{"formula": "Ba3Cr2O8 (R-3m, hexagonal axes, 39 atoms per cell, 296 K, diffraction)", "source": "measured", "unit-cell volume [Å³]": 611}